r2SCAN predicts that Al 2p core electrons in ordered Ga0.25Al0.75N (No. 31) (reference: aluminium, in space group 225) has a binding energy from the valence band top of 71.37 eV, a binding energy shift of -1.33 eV, an initial state part of the shift of -3.15 eV and a screening part of the shift of 1.82 eV.
r2SCAN gives Ag2AlAsS4 (No. 1) an energy above hull of 104 meV/atom, a cohesive energy of 3.44 eV/atom and a density of 4.09 g/cm³.
r2SCAN + SOC gives ZnSiAsP (No. 24) a undoped Seebeck coefficient (900 K) of -35 μV/K.
HSE06+D3(BJ) gives MgAcGeBr (No. 166) (at p = 1.5 GPa) a lowest optical phonon at the zone centre (negative if imaginary) of 41.15 cm⁻¹.
r2SCAN+U predicts that gillespite-type CaCrSi4O10 (evaluated at temperature T = 300 K) has a median speed (heat carriers) of 2.6 km/s.
optB86b-vdW gives Ba2BiInSe5 (No. 36) a volume of 30.3 Å³ per atom. As measured, it has a volume of 30.29 Å³/atom (293 K, diffraction).
r2SCAN+rVV10 with HSE06 band edges gives Ce (001) in contact with BaO-terminated BaZrO3 (001) (cubic perovskite structure) an electron barrier of 0.409 eV.
r2SCAN gives Ni5Si2 (No. 15) a mean Bader basin volume (Ni) of 11.2 Å³ and a mean Bader basin volume (Si) of 10.2 Å³.